Lattice constant a, by material and method

BaPo (Fm-3m): calculated: HSE06 7.18 Å; r²SCAN 7.202 Å | experiment: 7.119 Å
BaPr2CoS5 (I4/mcm): calculated: GGA-PBE 7.915 Å | experiment: 7.847 Å (diffraction)
TlAlF4 (I4/mcm): calculated: GGA-PBEsol 5.088 Å; GGA-PBE 5.189 Å | experiment: 5.142 Å (diffraction)
CuAl2-type AgIn2: calculated: GGA-PBE 6.949 Å; r²SCAN 6.857 Å; GGA-PBEsol 6.809 Å | experiment: 6.881 Å (diffraction); 6.883 Å (CuAl2 type); 6.869 Å (tetragonal); 6.87 Å (γ, CuAl2 type (C16))
SrTl (Pm-3m): calculated: r²SCAN 4.068 Å; GGA-PBE 4.116 Å; GGA-PBEsol 4.023 Å | experiment: 4.024 Å (diffraction); 4.032 Å (CsCl type (B2), X-ray diffraction); 4.03 Å (cP2); 4.02 Å (B2)
CdI2-type H2ZnO2: calculated: r²SCAN+D3(BJ) 3.175 Å; PBE+D3(BJ) 3.219 Å | experiment: 3.19 Å (brucite type)
KTe3O6F (R-3): calculated: r²SCAN 9.461 Å | experiment: 9.486 Å (diffraction)
Bi2MnTe4 (R-3m): calculated: HSE06 4.335 Å; GGA-PBE 4.346 Å; r²SCAN 4.337 Å | experiment: 4.309 Å (10 K, neutron powder diffraction)